Computed values

With r2SCAN+rVV10 with HSE06 band edges, we obtain for a bilayer with PdS₂ on top of In2Se3-up (remark: this method failed a lab check: barrier for holes) a valence band step from PdS₂ to In₂Se₃-up of -0.620 eV.
Calculations on VRh₆Zn₅ [#65] with r2SCAN yield a mean Bader basin volume V_Bader of V of 9.0 Å3, a mean Bader basin volume V_Bader of Rh of 16.3 Å3 and a mean Bader basin volume V_Bader of Zn of 10.5 Å3.
Calculations on Mg5Ni3 [C2/c] with r2SCAN yield an unscreened Drude plasma energy of 4.13 eV, a minimum Drude plasma frequency over polarization directions of 3.82 eV, a position of the lowest plasmon resonance of 11.71 eV, a negative of the ratio of the real to the imaginary part of the permittivity at 633 nm of 0.44, an αs (opaque sample) of 32 % and a T_vis of a 10 nm film of 25 %.
Calculations on Ru4CuGa5 [P4/mmm] with HSE06 yield a second-order elastic constant C33 of 316.2 GPa, a second-order elastic constant C44 of 85.00 GPa, a VRH Poisson's ratio of 0.291, a speed of sound (longitudinal, polycrystalline) of 5.568 km/s, a transverse acoustic velocity vT in polycrystalline form of 3.022 km/s and an elastic Debye temperature θD of 421.9 K.
With r2SCAN, we obtain for B2 TaRu [#221] a NN Ta–Ru separation of 2.74 Å.
With HSE06, we obtain for the (Sr_La + V_La) complex in rhombohedral lanthanum aluminate [#167] (remark: Sr_La–v_La(0) has rearranged away from the named sites; the host may rearrange around Sr_La–v_La(0)) a pair binding energy (positive if bound) for (Sr_La-V_La) (q = 0) from Sr_La (q = -1) + V_La (q = +1) of 1.00 eV.
With r2SCAN+U, we obtain for CaMn7O12 [Im-3] a compression modulus of 200 GPa. Measurements on CaMn7O12 (rhombohedral quadruple perovskite, R-3) find a bulk modulus of 190 GPa (single crystal, 300 K, high-pressure single-crystal XRD).
Calculations on Sr6CuRu2O12 [C2/m] with r2SCAN and HSE06 yield a highest polar longitudinal optical phonon frequency of 778 cm⁻¹.
Calculations on amorphous Ge30Si10Sb9Se51 with a learned potential yield a mass per unit volume of 4.372 g/cm^3, an atomic number density of 34.718 atoms/nm³ and an average coordination number of 2.937.
Calculations on Ca2PtIrN2 [Pmmm] with r2SCAN yield an elastic shear modulus of 56.2 GPa, a Young's modulus E of 146 GPa, a Poisson ratio of 0.30, a theoretical density of 8.20 g/cm^3, a B of 102 GPa and a universal anisotropy index A^U of 3.9.
Calculations on cubic triuranium silicide with r2SCAN yield a R at λ = 450 nm of 59 %, a R at λ = 550 nm of 64 %, a R at λ = 633 nm of 69 % and a R at λ = 650 nm of 69 %.
With HSE06, we obtain for Mg_Na in Na₆MgS₄ [#186] (site 6c at 0.15 0.85 0) a charge-state transition level (+/0) referenced to the VBM of 3.49 eV and a donor ionization energy (+/0) of 0.07 eV.